Simulation summary

| formula | space group | case | observed | theory | calculated smallest direct gap [eV] |
|---|---|---|---|---|---|
| B-type scandium(III) oxide | - | at 3 GPa | Sc2O3 (cubic, Ia-3) at ambient pressure: band gap 6.0 eV | HSE12s | 5.997 |
| NaMg4PAs2 | P4/mmm | - | - | DFT-LDA | 0.867 |
| α-V2O5 | Pmmn | - | smallest direct gap 2.3 eV (powder, diffuse reflectance) | optPBE-vdW | 2.031 |
| BaSrAu2P2 | Imm2 | - | - | M06-HF | 3.213 |
| OsGa3 | P42/mnm | +2.4% biaxial strain in the (001) plane | - | SCAN+rVV10 | 1.064 |
| C<sub>8</sub>H<sub>4</sub>As<sub>2</sub> | P2<sub>1</sub>/c | - | - | GAM | 1.123 |
| Ba<sub>2</sub>AlTaO<sub>6</sub> (barium aluminum tantalate) | Fm-3m | - | - | DD-RSH-CAM | 6.478 |
| Pb<sub>2</sub>CsF<sub>5</sub> | I4/mmm | -0.8% uniaxial strain along [100] | - | HSE06 hybrid DFT | 4.820 |
| GaY<sub>4</sub>N<sub>5</sub> | C2/m | - | - | SOGGA | 1.066 |
| double perovskite NbLa<sub>2</sub>LiO<sub>6</sub> | - | +4.5% shear strain between [001] and [010] | - | r2SCAN+rVV10 | 3.960 |
| Os<sub>2</sub>As<sub>2</sub>TeSe | P-1 | - | - | r2SCAN+rVV10 | 1.367 |
| CuScCl4 | I-4 | - | - | r2SCAN meta-GGA | 2.538 |
| MgPb2Se3 | P-3m1 | -2.4% biaxial strain in the (0001) plane | - | B3LYP | 1.656 |
| MgCdS2 | P3m1 | -2% uniaxial strain along [1-100] | - | optB86b-vdW | 1.854 |
| CdBa<sub>2</sub>S<sub>3</sub> | Pnma | +1.8% shear strain between [100] and [001] | - | r2SCAN meta-GGA | 2.621 |
| Bi<sub>2</sub>Te<sub>3</sub> (bismuth(III) telluride) | Fdd2 | - | Bi2Te3 (R-3m): smallest direct gap 0.18 eV | HSE12 | 0.892 |